Q: What does r2SCAN meta-GGA give for Sn2CuAu in No. 164?
A: The lattice parameter a is 4.251 Å and the lattice parameter c is 15.91 Å.

Q: What does HSE06 hybrid DFT give for TaSrH7 in No. 11 (at a pressure of 9 GPa)?
A: The lattice parameter a is 3.617 Å, the cell length b is 6.505 Å, the lattice parameter c is 6.595 Å, the ρ is 5.922 g/cm³, the average nearest-neighbor distance ⟨d_NN⟩ is 1.839 Å and the smallest first-neighbour distance of tantalum is 1.740 Å.

Task: estimate the r²SCAN+D3(BJ) result for Sb substituting for Ti in ZrTiSe4 in P2/m (1 in 4).
Answer: lattice parameter a 6.056 Å, cell length b 3.726 Å, lattice parameter c 6.455 Å, average of the 6 shortest interatomic distances from the doping site 2.749 Å and ΔV/V (per-atom volumes) 2.452 %

Q: What does GGA-PBEsol give for GaCo2Ge in No. 225?
A: The lattice parameter a is 5.716 Å, the ρ is 9.252 g/cm³, the average nearest-neighbor distance ⟨d_NN⟩ is 2.475 Å and the average distance from Ga to its 8 nearest neighbors is 2.475 Å.

Q: What does r2SCAN meta-GGA give for a substitutional gallium impurity at the boron site (site 1 of 2) in β-tin tetraborate (1 of 16 replaced)?
A: The lattice parameter a is 11.06 Å, the cell length b is 4.523 Å, the lattice parameter c is 4.264 Å, the average of the 4 shortest interatomic distances from the doping site is 1.801 Å and the ΔV/V (per-atom volumes) is 3.716 %.

Task: estimate the r2SCAN meta-GGA result for ordered Ga0.25Al0.75N in No. 166.
Answer: lattice parameter a 2.887 Å, lattice parameter c 28.31 Å, ρ 5.039 g/cm³ and average nearest-neighbor distance ⟨d_NN⟩ 2.033 Å

Task: estimate the r2SCAN meta-GGA result for AgPSe in No. 62 ((001) in-plane biaxial strain of -1.6%).
Answer: lattice parameter a 12.21 Å, cell length b 3.593 Å, lattice parameter c 6.119 Å, ρ 5.387 g/cm³, average nearest-neighbor distance ⟨d_NN⟩ 2.288 Å and smallest first-neighbour distance of phosphorus 2.233 Å

Q: What does r2SCAN meta-GGA give for NaPoSe2 in No. 141?
A: The lattice parameter a is 6.023 Å, the lattice parameter c is 11.89 Å, the ρ is 6.006 g/cm³, the average nearest-neighbor distance ⟨d_NN⟩ is 2.896 Å and the average distance from Se to its 6 nearest neighbors is 3.000 Å.

Task: estimate the r²SCAN+D3(BJ) result for a substitutional copper impurity at the nickel site in nickel selenide in No. 166 (1 of 14 replaced).
Answer: lattice parameter a 3.674 Å, lattice parameter c 18.15 Å, average of the 7 shortest interatomic distances from the doping site 2.465 Å and ΔV/V (per-atom volumes) 0.494 %

Task: estimate the r2SCAN meta-GGA result for AuPdPt2Mg4 in No. 166.
Answer: lattice parameter a 4.489 Å and lattice parameter c 22.02 Å

Task: estimate the r2SCAN meta-GGA result for stannite SnHgCu2Se4.
Answer: lattice parameter a 5.868 Å, lattice parameter c 11.48 Å, ρ 6.402 g/cm³, average nearest-neighbor distance ⟨d_NN⟩ 2.474 Å, smallest first-neighbour distance of mercury 2.689 Å and longest center-to-vertex distance in the Hg coordination polyhedron 2.689 Å
In the lab, it shows a = 5.83 Å and a density of 6.47 g/cm³ (tetragonal, experimental density).

Task: estimate the r2SCAN meta-GGA result for MoCrTi2C4 in No. 2.
Answer: lattice parameter a 3.034 Å, cell length b 5.232 Å and lattice parameter c 5.269 Å